## tetragonal IrRhAl2 intermetallic in P4/mmm, no. 123, periodic 1/1 multilayer
r²SCAN results
ΘD (elastic): 451.6 K

## tetragonal cesium sodium chloride Cs3Na2Cl5 in P4/mmm, no. 123
r²SCAN+rVV10 results
formation energy per atom: -2.14 eV/atom

## hexagonal (BCl3)(BI3) in P-6, no. 174
HSE results
calculated minimum direct band gap: 3.82 eV

## cubic BAs
HSE results
calculated band-gap energy: 1.88 eV
measured: band gap = 1.81 eV (cubic)

## hexagonal LaCu2 intermetallic in P6/mmm, no. 191, under 10 GPa pressure
GGA-PBEsol results
electronic density of states near the Fermi level (within about 0.2 eV): 0.622 states/eV per atom
avg. Fermi velocity vF: 5.143 10⁵ m/s
orientationally averaged unscreened plasma frequency: 5.413 eV
basal-plane Drude plasma energy ħω_p: 5.713 eV
ħω_p,c: 4.756 eV
direction-averaged ρλ: 10.17 10⁻¹⁶ Ω m²

## rhombohedral thallium lead telluride Tl2Pb2Te3 in R-3m, no. 166
optB86b-vdW results
calculated density: 8.18 g/cm^3
energy above the lowest-energy combination of other phases: 29 meV/atom

## LuNi2 Laves phase in Fd-3m
PET-OMAD-S (machine-learned potential) results
polycrystalline longitudinal sound velocity: 4.285 km s⁻¹
polycrystalline transverse sound velocity: 2.240 km s⁻¹
ΘD (elastic): 308.1 K
measured: LuNi2 (F-43m): Debye temperature = 278 K (polycrystal, calorimetric, Cp/T against T² below 4 K)

## tetragonal CaCu2Al2 intermetallic in I4/mmm, no. 139
r²SCAN results
calculated density: 4.15 g/cm^3
energy above the lowest-energy combination of other phases: 45 meV/atom
cohesive energy: 3.70 eV/atom
D(EF): 0.48 per eV per atom

## tetragonal silver sulfide Ag2S in P43212, no. 96
GGA-PBEsol results
electronic density of states near the Fermi level (within about 0.4 eV): 0.168 states/eV per atom

## rhombohedral Sr6YSc(BO3)6 in R-3, no. 148
r²SCAN results
net magnetization: 0.00 Bohr magnetons per atom

## trigonal V2WCN2 in P3m1, no. 156
PET-MAD-S 1.6 (machine-learned potential) results
wavenumber of the lowest-lying optical phonon at the Brillouin zone centre (negative if imaginary): 167.9 cm-1

## B3 ZnO, under 5 GPa pressure
GGA-PBEsol results
elastic stiffness coefficient c44: 57.86 GPa
polycrystalline Poisson's ratio ν (Hill average): 0.405
polycrystalline longitudinal sound velocity: 6.020 km s⁻¹
polycrystalline transverse sound velocity: 2.407 km s⁻¹
ΘD (elastic): 360.6 K
measured: ZnO (P63mc) at ambient pressure: Poisson's ratio = 0.351 (ceramic, 298 K, 0.5% porosity); ZnO (hexagonal, point group 6mm, P63mc) at ambient pressure: longitudinal speed of sound = 6400 m/s (single crystal, extensional mode); ZnO (zincite, P63mc) at ambient pressure: transverse speed of sound = 2.95 km/s, Debye temperature = 410 K (polycrystal, 298 K, from elastic constants, 99% dense)

## tetragonal tantalum niobium selenide TaNbSe in P4/nmm, no. 129
r²SCAN results
root-mean-square Fermi speed ⟨v_F²⟩^(1/2): 3.56 10⁵ m/s
average in-plane plasma frequency (r2SCAN): 3.39 eV

## orthorhombic NiTeO3·H2O in Pmn21, no. 31
r²SCAN+U results
net magnetization: 0.00 Bohr magnetons per atom

## Cs3RbH4 in Pm-3m
GGA-PBEsol results
formation energy per atom: -0.19 eV/atom

## rhombohedral potassium yttrium oxide KYO2 in R-3m, no. 166
WC results
hole effective mass (harmonic mean over directions): 1.038 m₀